First-principles data

PBEsol+DMFT at 600 K with a fixed double counting run on TiGeSi (Cmcm), double counting: fixed, bands: pbesol, kelvin: 600 finished: smaller of the magnetic-ion shares of the valence and conduction band edge states in DMFT, taken as 0 when no gap exists or a wide band sets it = 0.00 %, electronic heat capacity coefficient by DMFT = 2.4 mJ/(mol K²)
DFT-r2SCAN run on Au-In-Al compound Au4InAl (C2/m) finished: E above hull = 48 meV/atom, cohesive energy (E_coh) = 3.50 eV atom⁻¹, DOS at EF = 0.27 per eV per atom, bare linear specific-heat coefficient γb = 3.78 mJ/(mol K²), volumetric mass density = 14.36 g/cm^3, ΔEf with SOC = -0.224 eV atom⁻¹
DFT-r2SCAN run on cobalt selenide (CoSe2) (C2/m) finished: E above hull = 20 meV/atom, cohesive energy (E_coh) = 3.58 eV atom⁻¹, DOS at EF = 0.26 per eV per atom, bare linear specific-heat coefficient γb = 1.83 mJ/(mol K²), volumetric mass density = 6.98 g/cm^3 [measured: CoSe2 (phase not stated): Sommerfeld coefficient 11.01 mJ/(mol K²) (polycrystal); CoSe2 (trogtalite, Pa-3): density 7.12 g/cm³ (calculated from X-ray cell)]
DFT-r2SCAN run on LaPdGa (P-62m) finished: E above hull = 16 meV/atom, cohesive energy (E_coh) = 4.50 eV atom⁻¹, DOS at EF = 0.71 per eV per atom, bare linear specific-heat coefficient γb = 5.04 mJ/(mol K²), volumetric mass density = 8.04 g/cm^3
DFT-r2SCAN run on Cu-Au-Al compound Cu5Au5Al2 (C2/m) finished: E above hull = 11 meV/atom, cohesive energy (E_coh) = 3.82 eV atom⁻¹, DOS at EF = 0.30 per eV per atom, bare linear specific-heat coefficient γb = 8.6 mJ/(mol K²), volumetric mass density = 12.92 g/cm^3, ΔEf with SOC = -0.192 eV atom⁻¹
PBEsol+DMFT run on HfNb3C2N2 (Cm), (010) face, thickness t = 6.1 Å finished: electronic specific heat coefficient Cel/T = 5.408 mJ/(mol K²)
DFT-r2SCAN run on Ag-Au-Zn compound AgAu5Zn6 (Immm) finished: E above hull = 7 meV/atom, cohesive energy (E_coh) = 2.60 eV atom⁻¹, DOS at EF = 0.21 per eV per atom, bare linear specific-heat coefficient γb = 6.1 mJ/(mol K²), volumetric mass density = 13.16 g/cm^3, ΔEf with SOC = -0.207 eV atom⁻¹
DFT-r2SCAN run on hexagonal TbInO3 (P63cm) finished: CV at 50 K = 18.0 J/(mol K), CV at 100 K = 45.0 J/(mol K), CV at 200 K = 82.0 J/(mol K), CV at 298 K = 100.5 J/(mol K), CV at 600 K = 117.5 J/(mol K), CV at 1000 K = 122.0 J/(mol K)
DFT-r2SCAN run on LiErSe2 (R-3m) finished: 50 K vibrational entropy = 17.2 J/(mol K), 100 K vibrational entropy = 54.4 J/(mol K), 200 K vibrational entropy = 111.6 J/(mol K), 298 K vibrational entropy = 148.8 J/(mol K), 600 K vibrational entropy = 217.2 J/(mol K), 1000 K vibrational entropy = 267.6 J/(mol K)
DFT-r2SCAN run on alpha-TiAu finished: lowest Γ-point phonon frequency excluding acoustic modes (imaginary reported as negative) = 100.5 1/cm, average linear CTE at 300 K = 9.862 ppm/°C, mean Gruneisen parameter ⟨γ⟩ (300 K) = 1.961, constant-pressure heat capacity at 300 K = 48.48 J/(mol K), entropy at 298.15 K = 71.08 J/(mol K)
DFT-r2SCAN run on Ta-Ru-Ga compound TaRu5Ga4 (P4/mmm) finished: E above hull = 57 meV/atom, cohesive energy (E_coh) = 5.50 eV atom⁻¹, DOS at EF = 0.55 per eV per atom, bare linear specific-heat coefficient γb = 12.9 mJ/(mol K²), volumetric mass density = 11.46 g/cm^3, ΔEf with SOC = -0.421 eV atom⁻¹
DFT-r2SCAN run on Sr3Ir7Zn2 (R-3m) finished: E above hull = 0.0 meV/atom, cohesive energy (E_coh) = 5.21 eV atom⁻¹, DOS at EF = 0.65 per eV per atom, bare linear specific-heat coefficient γb = 18.2 mJ/(mol K²), volumetric mass density = 13.24 g/cm^3, ΔEf with SOC = -0.362 eV atom⁻¹
r²SCAN+rVV10 run on mercury indium iodide (HgInI) (P3m1) finished: E above hull = 62 meV/atom, cohesive energy (E_coh) = 1.90 eV atom⁻¹, DOS at EF = 0.02 per eV per atom, bare linear specific-heat coefficient γb = 0.18 mJ/(mol K²), volumetric mass density = 7.11 g/cm^3, ΔEf with SOC = -0.265 eV atom⁻¹
DFT-r2SCAN run on barium gold germanide (Ba4Au3Ge20) (Pm-3n) finished: E above hull = 0.0 meV/atom, cohesive energy (E_coh) = 3.92 eV atom⁻¹, DOS at EF = 0.28 per eV per atom, bare linear specific-heat coefficient γb = 17.8 mJ/(mol K²), volumetric mass density = 6.76 g/cm^3, ΔEf with SOC = -0.372 eV atom⁻¹
DFT-r2SCAN run on Ca-Zn-In compound Ca2ZnIn8 (P4/mmm) finished: cohesive energy (E_coh) = 2.55 eV atom⁻¹, DOS at EF = 0.42 per eV per atom, bare linear specific-heat coefficient γb = 10.9 mJ/(mol K²), volumetric mass density = 6.37 g/cm^3
DFT-r2SCAN run on BaNiAs2 (Fmm2) finished: E above hull = 54 meV/atom, cohesive energy (E_coh) = 3.89 eV atom⁻¹, DOS at EF = 0.50 per eV per atom, bare linear specific-heat coefficient γb = 4.76 mJ/(mol K²), volumetric mass density = 6.06 g/cm^3
r²SCAN+rVV10 run on Ba3SbO (Pm-3m) finished: E above hull = 29 meV/atom, cohesive energy (E_coh) = 4.27 eV atom⁻¹, DOS at EF = 0.51 per eV per atom, bare linear specific-heat coefficient γb = 6.05 mJ/(mol K²), volumetric mass density = 5.89 g/cm^3, ΔEf with SOC = -1.807 eV atom⁻¹
DFT-r2SCAN run on Sc2W4Al3C3 (C2/c) finished: E above hull = 0.0 meV/atom, cohesive energy (E_coh) = 6.51 eV atom⁻¹, DOS at EF = 0.52 per eV per atom, bare linear specific-heat coefficient γb = 14.8 mJ/(mol K²), volumetric mass density = 9.23 g/cm^3, ΔEf with SOC = -0.372 eV atom⁻¹
DFT-r2SCAN run on barium calcium germanide (BaCaGe4) (Immm) finished: E above hull = 128 meV/atom, cohesive energy (E_coh) = 3.74 eV atom⁻¹, DOS at EF = 0.37 per eV per atom, bare linear specific-heat coefficient γb = 5.28 mJ/(mol K²), volumetric mass density = 5.00 g/cm^3
DFT-r2SCAN run on Mg2Rh5BeB2 (P4/mbm) finished: E above hull = 0.0 meV/atom, cohesive energy (E_coh) = 5.32 eV atom⁻¹, DOS at EF = 0.28 per eV per atom, bare linear specific-heat coefficient γb = 6.7 mJ/(mol K²), volumetric mass density = 8.23 g/cm^3
DFT-r2SCAN run on La-Y-Rh compound LaY2Rh3 (P-3m1) finished: E above hull = 77 meV/atom, cohesive energy (E_coh) = 5.53 eV atom⁻¹, DOS at EF = 0.53 per eV per atom, bare linear specific-heat coefficient γb = 7.56 mJ/(mol K²), volumetric mass density = 8.25 g/cm^3
DFT-r2SCAN run on MgZr3PdPt2Al2 (Amm2) finished: E above hull = 9 meV/atom, cohesive energy (E_coh) = 5.53 eV atom⁻¹, DOS at EF = 0.53 per eV per atom, bare linear specific-heat coefficient γb = 11.16 mJ/(mol K²), volumetric mass density = 8.64 g/cm^3, ΔEf with SOC = -0.929 eV atom⁻¹
DFT-r2SCAN run on Ca-Ru-Ga compound Ca3RuGa3 (C2/m) finished: E above hull = 21 meV/atom, cohesive energy (E_coh) = 3.47 eV atom⁻¹, DOS at EF = 0.57 per eV per atom, bare linear specific-heat coefficient γb = 9.38 mJ/(mol K²), volumetric mass density = 4.34 g/cm^3
PBEsol+DMFT run on hexagonal PdTe finished: electronic specific heat coefficient Cel/T = 2.668 mJ/(mol K²) [measured: Sommerfeld coefficient 6.3 mJ/(mol K²) (below 10 K, from the heat capacity, on a polycrystal)]
DFT-r2SCAN run on Ca-Zn-In compound Ca6ZnIn5 (Cmmm) finished: E above hull = 15 meV/atom, cohesive energy (E_coh) = 2.69 eV atom⁻¹, DOS at EF = 0.43 per eV per atom, bare linear specific-heat coefficient γb = 12.2 mJ/(mol K²), volumetric mass density = 4.39 g/cm^3
r²SCAN+rVV10 run on lanthanum silver gallium selenide (La2AgGaSe5) (Cmc21) finished: CV at 50 K = 99.0 J/(mol K), CV at 100 K = 170.1 J/(mol K), CV at 200 K = 207.9 J/(mol K), CV at 298 K = 216.9 J/(mol K), CV at 600 K = 222.3 J/(mol K), CV at 1000 K = 224.1 J/(mol K)
DFT-r2SCAN run on SrNiBN (P4/nmm) finished: E above hull = 29 meV/atom, cohesive energy (E_coh) = 5.19 eV atom⁻¹, DOS at EF = 0.08 per eV per atom, bare linear specific-heat coefficient γb = 0.80 mJ/(mol K²), volumetric mass density = 5.40 g/cm^3
DFT-r2SCAN run on Mg-Ag-Zn-Al compound Mg2Ag2Zn5Al (P4/mbm) finished: E above hull = 111 meV/atom, cohesive energy (E_coh) = 2.02 eV atom⁻¹, DOS at EF = 0.27 per eV per atom, bare linear specific-heat coefficient γb = 6.3 mJ/(mol K²), volumetric mass density = 6.10 g/cm^3
PBEsol+DMFT run on anti-CdI2-type Ti2O finished: electronic specific heat coefficient Cel/T = 2.943 mJ/(mol K²)
DFT-r2SCAN run on Cu2AuGaSe4 (I-42m) finished: E above hull = 76 meV/atom, cohesive energy (E_coh) = 3.32 eV atom⁻¹, DOS at EF = 0.71 per eV per atom, bare linear specific-heat coefficient γb = 13.44 mJ/(mol K²), volumetric mass density = 6.63 g/cm^3, ΔEf with SOC = -0.303 eV atom⁻¹
DFT-r2SCAN run on Sc2MnCo5B2 (P4/mbm) finished: E above hull = 11 meV/atom, cohesive energy (E_coh) = 5.14 eV atom⁻¹, DOS at EF = 0.33 per eV per atom, bare linear specific-heat coefficient γb = 7.7 mJ/(mol K²), volumetric mass density = 6.82 g/cm^3
DFT-r2SCAN run on Cu-Zn compound CuZn4 (Cm) finished: E above hull = 52 meV/atom, cohesive energy (E_coh) = 1.98 eV atom⁻¹, DOS at EF = 0.22 per eV per atom, bare linear specific-heat coefficient γb = 2.55 mJ/(mol K²), volumetric mass density = 7.51 g/cm^3